Simulation summary

formula & space group & method & remark & highest optical phonon frequency at Γ [cm-1] & observed \\
\hline
KNbB$_{2}$O$_{6}$ & Cm & r²SCAN+rVV10 & without LO-TO splitting & 1361 & - \\
CsNaLi$_{3}$Cl$_{5}$ & Amm2 & r2SCAN & without LO-TO splitting & 404 & - \\
KCa(CO$_{3}$)F & P$\bar{6}$m2 & r2SCAN & without LO-TO splitting & 1475 & - \\
perovskite KMgF3 & Pm-3m & PBEsol & without LO-TO splitting & 471 & highest zone-centre phonon = 456.7 cm⁻¹ (single crystal, infrared reflectivity at room temperature) \\